Measured properties

Experiment gives La2MoO6 (I-42m, 18 atoms per cell, diffraction) a volume of the unit cell of 267.4 Å³.
Experiments find that CeIrSi3 (BaNiSn3 type, I4mm, Z = 2) has a volume of the unit cell of 175.6 Å³.
Experiments find that VBiO4 (I41/amd, Z = 4, diffraction) has a volume of the unit cell of 351.1 Å³.
Experiment gives ZnPtF6 (LiSbF6 type, R-3, hexagonal axes, Z = 3, powder) a volume of the unit cell of 297 Å³.
Experiments find that Yb5Ni4Ge10 (Sc5Co4Si10 type, P4/mbm, 38 atoms per cell) has a volume of the unit cell of 668 Å³.
Experiment gives Ta2C (P-3m1, Z = 1) a volume of the unit cell of 40.77 Å³.
Experiment gives UH16C5S2N2O11 (P-1, 74 atoms per cell, 150 K, diffraction) a volume of the unit cell of 665.6 Å³.
Experiments find that ScAlCO (R-3m, hexagonal axes, 24 atoms per cell, 293 K, diffraction) has a volume of the unit cell of 277.2 Å³.
Experiment gives Cs7U8V2ClO32 (Pmmn, Z = 2, diffraction) a volume of the unit cell of 1893 Å³.
Experiments find that Cs (bcc, Im-3m, 2 atoms per cell, 293 K) has a volume of the unit cell of 233.7 Å³.
Experiments find that CeVO4 (I41/amd, 24 atoms per cell, diffraction) has a volume of the unit cell of 350.9 Å³.
Experiments find that Cr2B (I4/mcm, 12 atoms per cell, diffraction) has a volume of the unit cell of 116 Å³.
Experiments find that YbCuAs2 (P4/nmm, 8 atoms per cell, diffraction) has a volume of the unit cell of 143.8 Å³.
Experiments find that CdH4C5N2O5 (P21/c, Z = 4, 295 K, diffraction) has a volume of the unit cell of 665.8 Å³.
Experiments find that Co2AlTa (L2_1 (Heusler), Fm-3m, 16 atoms per cell) has a volume of the unit cell of 208.2 Å³.
Experiment gives Mg23Th6 (β, fcc, Fm-3m, Z = 4, precipitate in Mg alloy) a volume of the unit cell of 2924 Å³.
Experiments find that SmCo2Ge2 (I4/mmm, 10 atoms per cell, single crystal, 295 K, single-crystal X-ray diffraction) has a volume of the unit cell of 162.9 Å³.
Experiment gives KBH9C2N (P21/c, 56 atoms per cell, 173 K, diffraction) a volume of the unit cell of 570.4 Å³.
Experiments find that PoHg (fcc, Fm-3m, Z = 4) has a volume of the unit cell of 244.1 Å³.
Experiments find that AgC6O3NH6S (P21/c, Z = 4, 293 K, diffraction) has a volume of the unit cell of 762.8 Å³.
Experiments find that V2ZnO4 (Fd-3m, 56 atoms per cell, diffraction) has a volume of the unit cell of 591.2 Å³.
Experiment gives LiAlS3Cl4O6 (Pnma, 60 atoms per cell, diffraction) a volume of the unit cell of 1285 Å³.
Experiment gives YbCr(BO3)2 (dolomite-type, R-3, hexagonal axes, 30 atoms per cell, 300 K, hexagonal setting, powder XRD) a volume of the unit cell of 300.7 Å³.
Experiment gives Na2GeO3 (Cmc21, Z = 4, diffraction) a volume of the unit cell of 330.8 Å³.
Experiments find that Pt3Te4 (R-3m, hexagonal axes, 21 atoms per cell, powder X-ray diffraction) has a volume of the unit cell of 486.9 Å³.
Experiments find that PRh2 (Fm-3m, Z = 4, diffraction) has a volume of the unit cell of 166.2 Å³.
Experiment gives B4CCl6O (R3m, hexagonal axes, Z = 3, 292 K, diffraction) a volume of the unit cell of 816.8 Å³.
Experiments find that Cs2(AuI2)(AuBr4) (tetragonal distorted perovskite, I4/mmm, 20 atoms per cell, powder X-ray diffraction) has a volume of the unit cell of 702.7 Å³.
Experiments find that CuO2 (Fmmm, Z = 4, diffraction) has a volume of the unit cell of 227.2 Å³.
Experiment gives CoMnGa2 (Fm-3m, 16 atoms per cell, X-ray diffraction) a volume of the unit cell of 199.8 Å³.
Experiment gives CaNa3AlMg3F14 (coulsellite, R-3m, hexagonal axes, Z = 3) a volume of the unit cell of 781.3 Å³.
Experiments find that YbB12 (Fm-3m, 52 atoms per cell, 110 K, diffraction) has a volume of the unit cell of 415.2 Å³.